Calculated properties

When silicon diselenide (P3̄m1) (uniaxially strained by -2% along [112̄0]) is calculated with r²SCAN+D3(BJ), the mean atomic volume is 21 Å³ per atom. In experiments on unstrained SiSe2 (Ibam), the volume is 28.28 Å³/atom (diffraction).
When Mn4Nb2O9 (P-3c1) is calculated with r²SCANh, the computed bandgap is 3.1 eV.
When Cu₃B₇O₁₃Br (F4̄3c) is calculated with r²SCAN and HSE06, the frequency of the most intense IR-active phonon is 979 1/cm, the IIR of the strongest band is 7795 km/mol, the total IR intensity is 21851 km/mol and the frequency of the highest polar LO mode is 1275 1/cm.
We ran derived from G0W0 from HSE06 on sodium orthoplumbate (Cmcm) and found that its one-shot GW bandgap correction ΔEg on top of HSE06 is 1.42 eV.
When Zn3CdO2S2 (C2) (+3% biaxial strain in the (001) plane, other dimensions held) is calculated with r2SCAN, the lowest zone-center optical phonon frequency (negative if imaginary) is 83.26 1/cm.
When SnZn₂Te₄ (P4̄2m) is calculated with r²SCAN+rVV10, the Re εr at 633 nm wavelength is 11 and the imaginary part of the relative permittivity at 633 nm is 4.1.
We ran HISS on RhTeS₂ (C2/m) and found that its electronic density of states near the Fermi level (within about 0.2 eV) is 0.234 states/eV per atom, its mean Fermi velocity ⟨vF⟩ is 7.543 10⁵ m/s, its Voigt–Reuss–Hill shear modulus is 15.24 GPa, its VRH Young's modulus is 43.63 GPa, its ν_VRH is 0.431 and its longitudinal sound speed in the polycrystalline material is 4.627 km s⁻¹.
When Mg₂Rb₂HF₅ (P4/mmm) is calculated with r2SCAN, the mean net atomic charge of Rb from Bader analysis is 0.87 e, the mean net atomic charge of Mg from Bader analysis is 1.78 e, the mean net atomic charge of H from Bader analysis is -0.79 e and the mean net atomic charge of F from Bader analysis is -0.90 e.
We ran r2SCAN on Nb₅AmK₄O₁₅ (C2/m) and found that its mean net atomic charge of K from Bader analysis is 0.84 e, its mean net atomic charge of Am from Bader analysis is 1.82 e, its mean net atomic charge of Nb from Bader analysis is 2.78 e and its mean net atomic charge of O from Bader analysis is -1.27 e.
When the (110) surface of Ce2NCl3 (Ibam) (ending in half a plane of Cl over Cl, from the bulk band edges) is calculated with HSE06, the surface IP is 6.0 eV.
When AuBaSi (Pmma) is calculated with r2SCAN, the ΔHf is -0.6 eV/atom.
We ran r²SCAN+rVV10 on AuSbTe (C2/c) (remark: without LO-TO splitting) and found that its highest-frequency Γ mode without LO–TO splitting is 167 1/cm. In experiments on AuSbTe (C2/c), the highest zone-centre phonon is 159 cm⁻¹ (micro-Raman).
When magnesium gallium selenide (P4̄2m) is calculated with r²SCAN+rVV10, the stiffness coefficient c11 is 68.3 GPa, the stiffness coefficient c12 is 49.2 GPa, the stiffness coefficient c13 is 30.2 GPa, the stiffness coefficient c33 is 58.5 GPa, the stiffness coefficient c44 is 25.8 GPa and the stiffness coefficient c66 is 45.0 GPa.
When Cu8AgAl4 (Pmm2) is calculated with r2SCAN, the D(EF) is 0.24 per eV per atom.
When Hf3TiFe4 (P4/mmm) is calculated with r2SCAN, the electric field gradient Vzz at Ti is 0.53 ×10²¹ V/m², the EFG asymmetry (Ti) is 0.00, the abs(CQ) for Ti is 3.19 MHz and the highest ν_NQR(Ti) is 0.683 MHz.
We ran r2SCAN on Ba3CaRuO6 (R-3c) (remark: has imaginary modes; without LO-TO splitting) and found that its highest-frequency Γ mode without LO–TO splitting is 577 1/cm.
When the interface of CdSe with Cd₀.₃₁₂₅Mg₀.₆₈₇₅S₀.₉₃₇₅Se₀.₀₆₂₅ on a (110) Zn₀.₃₇₅Cd₀.₆₂₅Se substrate is calculated with HSE06 with spin–orbit coupling, the conduction band offset ΔEc (positive if lower in the first layer) is 0.705 eV, the valence band offset ΔEv (positive if lower in the second layer) is 0.940 eV, the computed Eg(first layer) is 1.33 eV and the computed Eg(second layer) is 2.97 eV.
When YVMnGe2 (I-4m2) is calculated with r2SCAN, the volume-normalized absorption cross section of a small nanosphere in water (400–700 nm) is 13 μm²/μm³ and the volume-normalized absorption cross section of a small nanosphere in water (700–1350 nm) is 4.9 μm²/μm³.
We ran r²SCAN+rVV10 on a-La₁₄.₆Si₁₃.₄Al₉.₃O₆₂.₇ (remark: a learned potential made the glass) and found that its phonon heat capacity Cv(500 K) in the harmonic approximation is 0.579 kJ/(kg K) and its phonon heat capacity Cv(600 K) in the harmonic approximation is 0.605 kJ/(kg K).
When holes in Ba3Y2WO9 (P-3m1) is calculated with r²SCAN with spin–orbit coupling, the highest power factor normalised by the relaxation time at room temperature is 20 ×10¹⁰ W/(m K² s), the highest power factor normalised by the relaxation time at 600 K is 40 ×10¹⁰ W/(m K² s) and the highest power factor normalised by the relaxation time at 900 K is 49 ×10¹⁰ W/(m K² s).
We ran r²SCAN+U on SnMnTeO₆ (P321) and found that its average spin moment per Mn atom including induced moments is 5 μB.
When NpNa₂RbBr₆ (R3) is calculated with r²SCAN+rVV10, the nearest-neighbour bond length d(Na–Br) is 2.89 Å, the nearest-neighbour bond length d(Np–Br) is 2.91 Å and the nearest-neighbour bond length d(Rb–Br) is 3.31 Å.
When ScCuS₂ (P3m1) (300 K) is calculated with r2SCAN, the frequency at 50% cumulative lattice thermal conductivity for 100 nm grains is 65 1/cm and the frequency at 90% cumulative lattice thermal conductivity for 100 nm grains is 196 1/cm.
We ran r²SCAN+rVV10 on the hexagonal NbB₂(112̄0)/tetragonal BaSrTi₂O₆(110) [perovskite (100)] interface (remark: this method failed a lab check: work of separation) and found that its W_sep is 1.84 J/m².